1. alpha-gallium: DFT-r2SCAN mean atomic volume 19.2 Å³ per atom; vs observed: volume = 19.47 Å³/atom (diffraction)
2. Li (space group Im-3m): DFT-PBEsol mean atomic volume 20.3 Å³ per atom; vs observed: volume = 21.05 Å³/atom (20 K, diffraction)
3. tetragonal platinum(II) sulfide: DFT-PBEsol mean atomic volume 18.3 Å³ per atom; vs observed: volume = 18.36 Å³/atom (diffraction)
4. AlAs2B (space group R3m, No. 160), (0001) biaxial strain, ε = +1.6%: PBEsol+D3(BJ) mean atomic volume 18.2 Å³ per atom
5. ScAlSe3 (space group C2/m): r2SCAN+rVV10 mean atomic volume 25.1 Å³ per atom
6. vacancy-ordered double perovskite cesium hexachlorostannate (space group Fm-3m, No. 225): PET-OMAD-S (machine-learned potential) mean atomic volume 30.8 Å³ per atom; vs observed: volume = 30.78 Å³/atom (diffraction)
7. Cu2RhSn (space group F-43m, No. 216): DFT-r2SCAN mean atomic volume 14.4 Å³ per atom
8. InIrLiV (space group F-43m, No. 216): DFT-r2SCAN mean atomic volume 14.8 Å³ per atom
9. Ca3CdNi8 (space group R-3m, No. 166): DFT-r2SCAN mean atomic volume 15.2 Å³ per atom
10. osmium disulfide (space group P42/mnm, No. 136): DFT-PBEsol mean atomic volume 17.1 Å³ per atom; vs observed: OsS2 (Pa-3): volume = 14.79 Å³/atom (diffraction)
11. rock-salt KBr (space group Fm-3m), at 3 GPa: PET-OMAD-S (machine-learned potential) mean atomic volume 30.6 Å³ per atom; vs observed: KBr (Fm-3m) at ambient pressure: volume = 35.94 Å³/atom (diffraction)
12. Sc3NiC4 (space group Immm): DFT-r2SCAN mean atomic volume 11.1 Å³ per atom